First-principles data

## TiSSe (P3m1), sheet, 4 layers
DFT-LDA results
cleavage energy: 0.31 J/m²

## cadmium chloride (R-3m, rhombohedral), 2D form, 1 layer thick
rev-vdW-DF2 results
cleavage energy: 0.19 J/m²

## AlLuLa₂O₆ (C2/m, monoclinic), uniaxial [010] strain of -3.6%, laterally clamped
optB88-vdW results
mean electron mass: 0.88 electron masses

## Sn₄AuRb₃ (Pmmn, orthorhombic)
HSE06 hybrid DFT results
calculated least direct gap: 1.14 eV
calculated band gap with spin-orbit coupling: 0.90 eV

## BiSbSeTe₂ (Cm, monoclinic)
PET-OMat-S (machine-learned potential) results
shear modulus (Hill average): 6.06 GPa
Young's modulus (Hill average): 14.67 GPa

## Ca2PtRhO6 (C2/m)
r2SCAN meta-GGA results
spin polarisation of a current along its best direction: 0.0 %
largest altermagnetic splitting: 0.00 eV
mean altermagnetic splitting: 0.000 eV

## silver tetrachloroaurate (C2/c, monoclinic)
HSE06+D3 results
volume: 24.1 Å³ per atom
experimental value: volume 24.88 Å³/atom (diffraction)

## AgCu2Al (P-6m2)
PET-OMat-S (machine-learned potential) results
remark: without LO-TO splitting
top optical phonon: 251 cm⁻¹

## AuTbGe (P6₃mc, hexagonal)
DFT (PBE) results
volume: 21.4 Å³ per atom

## MoWGe (R3m, rhombohedral)
DFT (PBEsol) results
bulk modulus: 204 GPa

## ZrSeTe (P3m1, trigonal), 2D form, 5-layer stack
PBE+D3(BJ) results
density of states within about 0.2 eV of the Fermi level: 0.253 states/eV per atom

## PdPo₃Te₂ (P-3m1, trigonal)
r2SCAN meta-GGA results
width of the hyperbolic range of photon energy: 0.00 eV
chroma C*: 2
lightness L*: 91
redness a*: 2
yellowness b*: 1
least plasma energy over polarisations: 4.65 eV

## ordered ZnSe₀.₅Te₀.₅ (P-4m2, tetragonal)
Stillinger-Weber (force field) results
volume: 25.6 Å³ per atom

## LiAuTe (P63mc)
r²SCAN+rVV10 results
energy of formation: -0.53 eV per atom

## LaAlTeO6 (P312), temperature: 300, grain: 20
Boltzmann equation in r²SCAN results
mean lattice thermal conductivity at 300 K by the Boltzmann equation in r2SCAN: 8.30 W/(m K)
lattice thermal conductivity in its worst direction at 300 K by the Boltzmann equation in r2SCAN: 7.25 W/(m K)
ratio of the best direction's lattice thermal conductivity to the worst's at 300 K by the Boltzmann equation in r2SCAN: 1.22
mean width of the phonons, as a share of their frequency, at 300 K by the Boltzmann equation in r2SCAN: 1.1 %
share of the lattice thermal conductivity that is tunnelling between modes at 300 K by the Boltzmann equation in r2SCAN: 2 %
lattice thermal conductivity in r2SCAN at 300 K in grains of 20 nm: 3.6 W/(m K)

## ZrCu₂Cl₆ (P-3, trigonal)
the Bethe-Salpeter equation (on r²SCAN's bands) results
binding energy of the lowest singlet exciton by the Bethe-Salpeter equation: 0.815 eV
height of the first bright exciton above the lowest singlet: 0.000 meV
total oscillator strength of the first bright exciton: 0.88 per nm³
height of the lowest singlet exciton above the lowest triplet: 39.2 meV

## Sr₄Ra (I4/m, tetragonal)
r2SCAN meta-GGA results
volume: 59.9 Å³ per atom

## cesium uranate (I4/mmm, tetragonal)
r2SCAN meta-GGA results
calculated least direct gap: 2.08 eV

## ordered AlAs₀.₇₅Sb₀.₂₅ (I-42m, tetragonal)
DFT (PBEsol) results
remark: doubtful
mean electronic relative permittivity: 10.36
long-wavelength refractive index (mean over directions): 3.219

## Fe2CoSn3 (Cmmm)
DFT (PBE) results
largest atomic moment: 1.83 μB
magnetisation: 0.00 T
size of the spin polarisation at Fermi level: 0.0 %
lead of parallel spins over the best other order: -24 meV per magnetic atom

## MgGa2Te4 (I-4)
G0W0 from r²SCAN (with r²SCAN's spin-orbit coupling added) results
calculated least direct gap by G0W0 with spin-orbit coupling: 2.52 eV
calculated excess of the least direct gap over the band gap by G0W0 with spin-orbit coupling: 0.20 eV

## GaSrGeH (P3m1, trigonal)
DFT (PBEsol) results
remark: doubtful
mean electron mass: 0.26 electron masses

## MoCrMnO₆ (P4₂nm, tetragonal)
r2SCAN meta-GGA results
density: 5.47 g/cm³
energy above competing phases: 18 meV/atom
cohesive energy: 5.44 eV/atom

## VTi₂C₂ (Fddd, orthorhombic)
r2SCAN meta-GGA results
density: 4.96 g/cm³
cohesive energy: 6.66 eV/atom
states at Fermi level: 0.432 per eV per atom